When monoclinic Sr2CrO4 (P2_1/c, no. 14) is calculated with HSE06, the largest absolute integrated magnetization in any Cr atomic sphere is 1.49 μB.
When tetragonal ZrRu2IrB (P4/mmm, no. 123) is calculated with r²SCAN, the shear elastic modulus is 163 GPa, the Young modulus is 406 GPa, the Poisson's ratio is 0.24, the volumetric mass density is 11.9 g/cm^3, the bulk modulus (K) is 264 GPa and the A_U is 0.25.
We ran r²SCAN on monoclinic VW2Mo2 (C2/m, no. 12) and found that its calculated band gap is 0.00 eV.
We ran HSE06 on UHg2 (P6/mmm) and found that its volume per atom is 23.1 Å³ per atom. When UHg2 (P6/mmm) is measured, the volume is 23.00 Å³/atom (diffraction).
We ran r²SCAN+rVV10 on monoclinic CsNaMgI4 (P2_1/m, no. 11) and found that its V_zz at the Cs nucleus is -3.35 ×10²¹ V/m², its asymmetry parameter η of the Cs EFG tensor is 0.20, its Cs quadrupolar coupling magnitude is 0.278 MHz, its highest NQR transition frequency for Cs is 0.059 MHz, its V_zz at the Na nucleus is -0.62 ×10²¹ V/m² and its asymmetry parameter η of the Na EFG tensor is 0.46.
We ran r²SCAN on orthorhombic Li2MgBr4 (Cmmm, no. 65) and found that its ε_∞ is 3.15, its ionic permittivity is 6.72, its index of refraction (n) is 1.77, its refractive index anisotropy (Δn) is 0.034, its sub-bandgap reflectance is 0.078 and its electronic polarizability is 16.5 Å³ per formula unit.
We ran HSE06 on rhombohedral ordered GaP0.75As0.25 (R-3m, no. 166) and found that its lowest optical-branch frequency at the BZ center (negative for an imaginary mode) is -86.84 cm⁻¹.
When the Ca 2p3/2 core level of Ca2Pt2Al (C2/c) is calculated with HSE06, the XPS binding energy referenced to E_F is 345.03 eV.
We ran r²SCAN on Gd5Ru2O12 (C2/m) and found that its electron band mass is 8.30 m0.
When trigonal Rh7Ir2 (P-31m, no. 162) is calculated with r²SCAN, the E_form is -0.02 eV atom⁻¹.
We ran r²SCAN on monoclinic Sr3Pd2Ga4 (C2/m, no. 12) and found that its interband ε_2 at 0.5 eV is 75, its interband ε_2 at 0.75 eV is 35, its interband ε_2 at 1 eV is 23, its interband ε_2 at 1.25 eV is 23, its interband ε_2 at 1.5 eV is 21 and its interband ε_2 at 2 eV is 8.8.
When tetragonal Au6ZnSb (P4/mmm, no. 123) is calculated with r²SCAN, the ⟨q_Bader⟩(Au) is -0.21 e, the ⟨q_Bader⟩(Zn) is 0.74 e and the ⟨q_Bader⟩(Sb) is 0.51 e.
We ran rev-vdW-DF2 on rutile CrO2 (P42/mnm) and found that its volume per atom is 9.5 Å³ per atom. Measurements on CrO2 (P42/mnm) find a volume of 9.50 Å³/atom (diffraction).
When the 193Ir nuclear gamma resonance (NGR) spectrum of tetragonal Co4NiRhIr2 (P4/mmm, no. 123) is calculated with r²SCAN, the site-averaged isomer shift δ_IS (rel. to Ir metal) is 0.63 mm/s.
We ran r²SCAN on MgHgSi2P4 (I-4) and found that its mean static relative permittivity ε_s is 12.7, its mean polar optical phonon energy is 37 meV and its mean phonon frequency is 34 meV.
We ran r²SCAN on rhombohedral Au3TaSe3S (R3m, no. 160) and found that its m_h* (harmonic average over directions) is 0.490 m0, its G_VRH is 17.07 GPa, its isotropic Young's modulus in the Voigt–Reuss–Hill (VRH) scheme is 43.89 GPa, its alloy formation enthalpy from the P-43m parent compounds Au3TaSe4 and Au3TaS4 is -3.716 meV atom⁻¹, its Hill-averaged Poisson ratio is 0.285 and its polycrystalline longitudinal sound velocity is 2.690 km/s.